Crystal  Symmetry  Case  Theory  Remark  Result  lab value
MgAu2In  P2/m, #10  -  r2SCAN  -  optical dielectric constant (real part, 633 nm) -31; imaginary dielectric function ε2(633 nm) 23  -
TlSr2CoO5  Cmc21, #36  -  r2SCAN+U  -  6s orbital population per Tl atom (occupied states) 0.9; band center ε_6s − E_VBM of occupied Tl states -5.27 eV; 6p orbital population per Tl atom (occupied states) 0.8; band center ε_6p − E_VBM of occupied Tl states -2.65 eV; 3d orbital population per Co atom (occupied states) 6.9; band center ε_3d − E_VBM of occupied Co states -4.33 eV  -
cadmium cyanamide (01-12)/YNiSb (110) interface  -  -  r2SCAN+rVV10  -  work of separation W_sep 1.31 J/m^2; shortest interatomic distance across the interface 2.11 angstrom; dipole potential step across the interface -0.177 eV  -
GaBr2I  C2/m  -  optB88-vdW  -  average electron effective mass 0.62 m0  -
ordered Hg0.5Cd0.5S  Pmn21, #31  native sulfur interstitial, in the growth that favours it most  r2SCAN+rVV10 with HSE06 band edges  further charges may be stable  formation energy ΔEf with the Fermi level at the center of the bandgap 1.24 eV  -
K2PaSi3O9  P63/m, #176  -  r2SCAN  -  formation energy per atom -3.0 eV atom⁻¹  -
C7H13FeNO9  P-1, #2  -  r2SCAN+U+rVV10  -  stiffness matrix element C24 7.3 GPa; stiffness matrix element C25 9.4 GPa; stiffness matrix element C26 4.8 GPa; stiffness matrix element C34 6.7 GPa; stiffness matrix element C35 14.2 GPa; stiffness matrix element C36 4.4 GPa  -
K2MgH4  I4/mmm, #139  scandium at the magnesium position  r2SCAN with HSE06 band edges  -  (0/+1) donor level above the valence band 2.89 eV; (0/+1) donor level below the conduction band 1.62 eV; (-1/0) acceptor level above the valence band 4.33 eV; (-1/0) acceptor level below the conduction band 0.19 eV  -
Rb3Y3PuO8  R-3m  -  r2SCAN+U  -  Bader volume averaged over Rb sites 24.9 Å3; Bader volume averaged over Y sites 13.0 Å3; Bader volume averaged over Pu sites 16.4 Å3; Bader volume averaged over O sites 17.2 Å3  -
Ag2CdSiO4  I-4  -  r2SCAN  -  max. thickness-shear k² 4.0 %; maximum effective transverse piezoelectric coefficient e31,f 0.89 C m⁻²; maximum energy harvesting figure of merit 3.9 GPa  -
MnV5O12  C2, #5  -  r2SCAN  -  distance to the convex hull 34 meV atom⁻¹; E_coh per atom 5.89 eV atom⁻¹; D_calc 3.44 g/cm3  -
TaC  P63mc  on the lattice of TaN  LDA  doubtful  mean carrier speed at the Fermi energy 3.900 10⁵ m/s  -
Al2TeSe4  I4/m, #87  -  r2SCAN+rVV10  -  conduction-band effective mass parallel to the ab plane 0.77 m0; electron effective mass along c 1.4 m0  -
KAu(SO4)2  C2/c, #15  -  r2SCAN  without LO-TO splitting  ω_max(Γ) 1332 cm^-1  -
EuAu5  P6/mmm, #191  -  r2SCAN  -  theoretical band gap 0.0 eV  band gap = 0 eV (metallic, no gap)
Ti5Sn3N  P63/mcm  -  r2SCAN  -  Vzz at the Sn nucleus -17.6 ×10²¹ V/m²; EFG asymmetry parameter η at the Sn site 0.59; Vzz at the N nucleus -1.13 ×10²¹ V/m²; EFG asymmetry parameter η at the N site 0.00; size of the N NMR quadrupolar coupling CQ 0.561 MHz; highest ν_NQR(N) 0.421 MHz  -
ScSnSbTe4  R3m, #160  +2% uniaxial strain along [0001], other dimensions held  rVV10  without LO-TO splitting  ω_max(Γ) 211 cm^-1  -
NbCo3Ni2  P4/mmm, #123  -  PBEsol+DMFT  -  theoretical band gap 0.0 eV  -
Cd2SnAs4  Pnma, #62  -  r2SCAN+rVV10  -  vibrational free energy at 50 K 25 meV atom⁻¹; vibrational free energy at 100 K 19 meV atom⁻¹; vibrational free energy at 200 K -6 meV atom⁻¹; vibrational free energy at 298 K -43 meV atom⁻¹; vibrational free energy at 600 K -197 meV atom⁻¹; vibrational free energy at 1000 K -461 meV atom⁻¹  -
platinum (100)/LaRu2 (100) interface, coincidence cell 2  -  -  r2SCAN+rVV10  -  work of separation W_sep 4.55 J/m^2; shortest interatomic distance across the interface 2.65 angstrom; contact potential difference Φ(Pt) − Φ(LaRu2) 2.17 eV  -
PbV2O7  R-3c, #167  -  r2SCAN+U  -  volume 18 Å³/atom  -
AgAuSe  Cmcm, #63  -  r2SCAN  -  compression modulus 35 GPa  -
Sr2RuPt3Ge4  P-4m2  neutral Pt vacancy (5-fold site), 30-atom cell, from the pure elements  MACE-MPA-0 (machine-learned potential)  -  ΔEf 1.8 eV  -
La4N2Se3  C2/m, #12  -  r2SCAN+rVV10  -  volume 25 Å³/atom  -